Benchmark for Dy2O3 (Ia-3)

### Band gap
| source | value | notes |
|---|---|---|
| r2SCAN+U, with Dy³⁺ and U = 5 eV, on the r2SCAN structure | 4.28 eV | calculated |
| lab | 4.9 eV | optical edge |

### Heat capacity at 300 K
| source | value | notes |
|---|---|---|
| r2SCAN meta-GGA | 103 J/(K mol Dy2O3) | calculated |
| lab | 111.8 J/(mol K) | heat capacity, 300 K |
| lab | 116.3 J/(mol K) | heat capacity, 298 K |
| lab | 114.26 J/(mol K) | heat capacity, 298 K |
| lab | 116.27 J/(mol K) | heat capacity, 298 K |

### Formation energy
| source | value | notes |
|---|---|---|
| revPBE+D3 | -3.57 eV/atom | calculated |
| revTPSS | -3.597 eV/atom | calculated |
| DFT-LDA | -3.932 eV/atom | calculated |
| rVV10 | -3.771 eV/atom | calculated |
| HSE06+D3 | -3.806 eV/atom | calculated |
| DFT (PBEsol) | -3.667 eV/atom | calculated |
| LAK | -3.875 eV/atom | calculated |
| DFT (PBE) | -3.572 eV/atom | calculated |
| PBE0 | -3.742 eV/atom | calculated |
| r2SCANh | -3.923 eV/atom | calculated |
| vdW-DF-cx | -3.713 eV/atom | calculated |
| HSE06 hybrid DFT | -3.715 eV/atom | calculated |
| optB88-vdW | -3.863 eV/atom | calculated |
| r2SCAN meta-GGA | -3.911 eV/atom | calculated |
| lab | -1863.1 kJ/mol, or -3.8619 eV/atom | formation enthalpy, 298 K |
| lab | -446.8 kcal/mol, or -3.875 eV/atom | formation enthalpy, body-centred cubic, 298.15 K |
| lab | -1865.2 kJ/mol, or -3.8663 eV/atom | formation enthalpy, cubic, 298 K |
| lab | -1866 kJ/mol, or -3.868 eV/atom | formation enthalpy, α cubic |

### Poisson's ratio
| source | value | notes |
|---|---|---|
| r2SCAN meta-GGA | 0.31 | calculated |
| lab | 0.313 | 293 K |